Computed values

compound, space group, system, theory, remark, result, observed
Ga4Mg3Rh2, C2/m, -, r2SCAN meta-GGA, -, perceptual lightness L* 76; redness (a*) 2; b* coordinate in CIELAB colour space 4; CIELAB chroma C* 4, -
ScRuGa3, Pm-3m, -, r2SCAN meta-GGA, -, stiffness coefficient c11 179 GPa; stiffness coefficient c12 107 GPa; stiffness coefficient c44 93.6 GPa, -
CaWO4·2H2O, C2/c, -, HSE06 hybrid DFT, -, calculated bandgap energy 6.74 eV, -
BeMg4SSe4, R3m, -, GGA-PBEsol, -, lowest ω_opt(Γ) (< 0 if imaginary) 31.80 cm^-1; direction-averaged optical dielectric constant 4.923; long-wavelength refractive index n∞ averaged over polarisation directions 2.219; ne − no -0.021, -
Ba2Pt6SiSn, C2/m, -, r2SCAN meta-GGA, -, 5p orbital population per Sn atom (occupied states) 2.9; centroid of the occupied Sn 5p PDOS (EF = 0) -3.59 eV; 3p orbital population per Si atom (occupied states) 2.9; centroid of the occupied Si 3p PDOS (EF = 0) -4.23 eV, -
CoNa2O8RaV2, P-3, -, r2SCAN+U, -, cobalt electric field gradient (Vzz) 9.43 ×10²¹ V/m²; Co quadrupolar asymmetry parameter ηQ 0.22; magnitude of e²qQ/h at the Co site 95.8 MHz; highest NQR transition frequency for Co 20.4 MHz; vanadium electric field gradient (Vzz) -1.56 ×10²¹ V/m²; V quadrupolar asymmetry parameter ηQ 0.04, -
BiO11Sr2V3, P-1, "F_O defect, 2i position, fractional coordinates 0.08, 0.26, 0.97", r2SCAN with HSE06 band edges, -, emission bandwidth at room temperature for hole capture by a center of charge 0 0.73 eV, -
fluorite-type cobalt disilicide, -, -, GGA-PBEsol, -, mean atomic volume 12.5 Å³/atom, volume 12.87 Å³/atom (diffraction)
Ba2P, P-3m1, -, r2SCAN+rVV10, -, cohesive energy 3.69 eV atom⁻¹; density 3.37 g/cm³, -
RbAgNbBr6, P-31c, -, r2SCAN+rVV10, -, μ_0M_s 0.038 T, -
ErZn2, Imma, -, r2SCAN meta-GGA, -, modulus of rigidity (G) 49.0 GPa; modulus of elasticity 121 GPa; Poisson's ratio 0.24; density 8.66 g/cm³; modulus of hydrostatic compression 77.4 GPa; AU 0.17, -
YPSe3S, P-1, "Se vacancy, site 2i at 0.12 0.53 0.77, in the growth that favours it most", r2SCAN+rVV10 with HSE06 band edges, further charges may be stable, ΔEf(q = +2) with the Fermi energy at the VBM 0.48 eV; ΔEf(q = +1) with the Fermi energy at the VBM 0.59 eV; ΔEf(q = 0) with the Fermi energy at the VBM 1.14 eV, -
Bi2CNi4, I4/mmm, -, r2SCAN meta-GGA, -, "free-carrier plasma frequency 4.79 eV; square root of the mean-square Fermi velocity 5.38 ×10⁵ m/s; ρ·λ 11.9 ×10⁻¹⁶ Ω m²; min. plasma freq. 4.38 eV; ωp,max 4.98 eV; figure of merit ρλ along the optimal transport axis 11.0 ×10⁻¹⁶ Ω m²", -
CuGaSc4Zn2, R-3m, -, r2SCAN meta-GGA, -, C_abs/V of a small sphere in water (400–700 nm) 16 μm²/μm³; C_abs/V of a small sphere in water (700–1350 nm) 7.7 μm²/μm³, -
CuIrNi, I4mm, under 7.5 GPa, PBEsol+DMFT, -, largest lasting magnetic moment of any d shell in the paramagnetic regime 0.158 μB; largest instantaneous d-shell magnetic moment 1.040 μB; quasiparticle mass enhancement 1.268, -
AuPS4, P-1, p-type conduction, r2SCAN + spin-orbit coupling, "The undoped crystal's own electrons and holes change the coefficient by 10 μV/K or more up to 10¹⁸ per cm³ at 900 K, and the second set's often at heavier doping and lower temperature too. Those values hang on the gap, and on giving electrons and holes the same relaxation time. r2SCAN usually makes a gap too narrow. HSE06 gives these bands a gap of 1.90 eV", thermoelectric power at 600 K and a carrier density of 1e+18 cm⁻³ 625 uV/K; thermoelectric power at 600 K and a carrier density of 1e+19 cm⁻³ 428 uV/K; thermoelectric power at 600 K and a carrier density of 1e+20 cm⁻³ 236 uV/K; thermoelectric power at 600 K and a carrier density of 1e+21 cm⁻³ 79 uV/K, -
B2 RuAl, Pm-3m, "-3.6% uniaxial strain along [001], other dimensions held", r2SCAN meta-GGA, -, phonon-limited basal-plane resistivity at room temperature 6.083 uOhm cm; phonon resistivity ρph parallel to c at room temperature 5.832 uOhm cm; electron-phonon coupling parameter 0.363; electron MFP at room temperature 9.860 nm, "unstrained RuAl (Pm-3m): resistivity 14.3 μΩ cm (polycrystal, 300 K, van der Pauw)"
AuFePd3, C2/c, -, r2SCAN meta-GGA, -, Fe atomic magnetic moment μ(Fe) 3.53 μB; Au atomic magnetic moment μ(Au) 0.05 μB, -
I4/mmm NbPd3(001) on P42/nmc Zn3P2(001), -, -, r2SCAN+rVV10, this method failed a lab check: work of separation, ideal work of separation (W_sep) 2.78 J m-2, -
(001)-oriented In2Pd8Sb surface, P4/mmm, -, r2SCAN meta-GGA, -, surface energy 1.47 J m-2, -
Ga2Se2SrTe2, Cccm, -, PET-OMAD-S (machine-learned potential), -, lowest ω_opt(Γ) (< 0 if imaginary) 36.28 cm^-1, -
C2H4N3O4PZn, Pca21, -, r2SCAN+rVV10, -, modulus of hydrostatic compression 33.2 GPa, -
O48Ti19Zn10, P1, -, r2SCANh, -, net magnetic moment μ 0.00 μB per atom, -
Cl6Li2MnZn, R3, -, r2SCAN+U, -, Zn–Cl nearest-neighbor distance 2.41 angstrom; Li–Cl nearest-neighbor distance 2.47 angstrom; Mn–Cl nearest-neighbor distance 2.50 angstrom, -
Al3NiPd2, P4/mmm, -, r2SCAN meta-GGA, -, ρλ along the worst axis 10.2 ×10⁻¹⁶ Ω m², -
Au4Ba3Ca2, C2/m, -, r2SCAN meta-GGA, -, Ca–Au nearest-neighbor distance 3.01 angstrom; Ba–Au nearest-neighbor distance 3.32 angstrom, -
I41/a SrMoO4(001) on P4/nmm Bi2OS2(001), -, -, r2SCAN+rVV10, -, ideal work of separation (W_sep) 0.56 J m-2; shortest interfacial contact distance 2.75 angstrom; interface dipole barrier -0.02 eV, -
(010)-oriented Pb3S2Te surface, C2/c, 13.0 Å slab, BLYP, -, calculated direct band gap 0.979 eV, -
3C-Ag(100)/hexagonal WC(10-10) junction, -, -, r2SCAN+rVV10, -, ideal work of separation (W_sep) 2.60 J m-2; shortest interfacial contact distance 2.46 angstrom; work function difference (film minus the substrate) -1.17 eV, -
C13H13ClN2O2, P21, -, r2SCAN+rVV10, -, electron effective mass m* 4.80 mₑ, -
(001)-oriented AsRuSe surface, P21/c, 14.1 Å slab, HSE06 hybrid DFT, doubtful: it includes the strain energy of another functional's geometry, surface energy 1.10 J m-2, -
AsLa3S2, Immm, -, r2SCAN+rVV10, -, imaginary part of the interband dielectric function at 0.5 eV 5.2; imaginary part of the interband dielectric function at 0.75 eV 1.4; imaginary part of the interband dielectric function at 1 eV 0.81; imaginary part of the interband dielectric function at 1.25 eV 0.71; imaginary part of the interband dielectric function at 1.5 eV 0.63; imaginary part of the interband dielectric function at 2 eV 1.2, -